Calculated properties

PBE0 run on CaGe(PO4)2 (space group C2/c) finished: calculated least direct gap = 7.48 eV, density = 3.59 g/cm³, energy above competing phases = -3 meV/atom
GW (G₀W₀@r²SCAN) run on Ca2YSbO6 (space group R-3) finished: calculated least direct gap = 6.81 eV, quasiparticle weight at valence top = 0.78, quasiparticle weight at conduction bottom = 0.84, calculated band gap with spin-orbit coupling = 6.53 eV, calculated least direct gap with spin-orbit coupling = 6.81 eV
hybrid DFT (HSE06) run on MgBeS2 (space group P-4m2) finished: calculated least direct gap = 4.24 eV, calculated band gap with spin-orbit coupling = 4.21 eV
hybrid DFT (HSE06) run on Cs5P5Se12 (space group P-4) finished: calculated least direct gap = 2.57 eV [experiment: optical gap = 2.17 eV (approximate, absorption edge)]
hybrid DFT (HSE06) run on orthorhombic Gd2TiO5 finished: calculated least direct gap = 4.82 eV
hybrid DFT (HSE06) run on C2H8Cl6CuNZr (space group P2_1/c) finished: calculated least direct gap = 3.66 eV, calculated band gap with spin-orbit coupling = 3.63 eV
hybrid DFT (HSE06) run on TiSnO4 (space group Cm) finished: calculated least direct gap = 3.67 eV, calculated band gap with spin-orbit coupling = 3.67 eV, calculated least direct gap with spin-orbit coupling = 3.67 eV
r²SCAN+rVV10 run on Rb2U3SnS8 (space group R3m) finished: calculated least direct gap = 0.39 eV, calculated band gap with spin-orbit coupling = 0.30 eV
hybrid DFT (HSE06) run on RbK2SbCl6 (space group R3) finished: calculated least direct gap = 4.53 eV, calculated band gap with spin-orbit coupling = 4.26 eV, calculated least direct gap with spin-orbit coupling = 4.28 eV
r²SCAN+rVV10 run on Cs2KInAs2 (space group Ibam) finished: calculated least direct gap = 1.20 eV
hybrid DFT (HSE06) run on TlPb2BiO4 (space group Pmn2_1) finished: calculated least direct gap = 2.90 eV
hybrid DFT (HSE06) run on Ge3AsP3 (space group Pnma) finished: calculated least direct gap = 1.46 eV, density = 3.26 g/cm³
hybrid DFT (HSE06) run on half-Heusler ZrIrSb finished: calculated least direct gap = 2.44 eV, calculated band gap with spin-orbit coupling = 1.91 eV, calculated least direct gap with spin-orbit coupling = 2.27 eV [experiment: smallest direct gap = 1.9 eV (powder, diffuse reflectance), optical gap = 1.9 eV (diffuse reflectance)]
hybrid DFT (HSE06) run on Ba5I2O12 (space group Pnma) finished: calculated least direct gap = 4.61 eV, calculated band gap with spin-orbit coupling = 4.62 eV, calculated least direct gap with spin-orbit coupling = 4.62 eV
hybrid DFT (HSE06) run on Li2SnBr4 (space group C2/m) finished: calculated least direct gap = 3.15 eV, calculated band gap with spin-orbit coupling = 2.98 eV, calculated least direct gap with spin-orbit coupling = 3.08 eV
hybrid DFT (HSE06) run on TlSiF5 (space group Imm2) finished: calculated least direct gap = 6.98 eV, calculated band gap with spin-orbit coupling = 6.29 eV, calculated least direct gap with spin-orbit coupling = 6.73 eV
HSEsol run on BaMgF4 (space group Cmc2_1) finished: calculated least direct gap = 9.30 eV, density = 4.63 g/cm³, energy above competing phases = 2 meV/atom [experiment: optical gap = 9.5 eV (absorption onset from transmission and excitation spectra), density = 4.5 g/cm³]
DFT (r2SCAN) run on NaLiNpS3 (space group P2_1/m) finished: calculated least direct gap = 1.18 eV
hybrid DFT (HSE06) run on Ag2CuVTe4 (space group P-42m) finished: calculated least direct gap = 1.23 eV, calculated band gap with spin-orbit coupling = 1.03 eV, calculated least direct gap with spin-orbit coupling = 1.23 eV
GW (G₀W₀@r²SCAN) run on B1 BaTe finished: calculated least direct gap = 3.43 eV, quasiparticle weight at valence top = 0.78, quasiparticle weight at conduction bottom = 0.81, calculated band gap with spin-orbit coupling = 2.76 eV, calculated least direct gap with spin-orbit coupling = 3.16 eV
hybrid DFT (HSE06) run on Cs4HfTe4 (space group I-42m) finished: calculated least direct gap = 3.10 eV, calculated band gap with spin-orbit coupling = 2.92 eV, calculated least direct gap with spin-orbit coupling = 2.92 eV
hybrid DFT (HSE06) run on C8H5CrNO3 (space group P2_1/c) finished: calculated least direct gap = 3.89 eV, calculated band gap with spin-orbit coupling = 3.88 eV
hybrid DFT (HSE06) run on BaAg2GeS4 (space group I-42m) finished: calculated least direct gap = 2.16 eV, calculated band gap with spin-orbit coupling = 1.66 eV [experiment: band gap = 2.02 eV (powder, UV-Vis-NIR diffuse reflectance)]
hybrid DFT (HSE06) run on Tl2CdU2Se6 (space group C2/m) finished: calculated least direct gap = 2.08 eV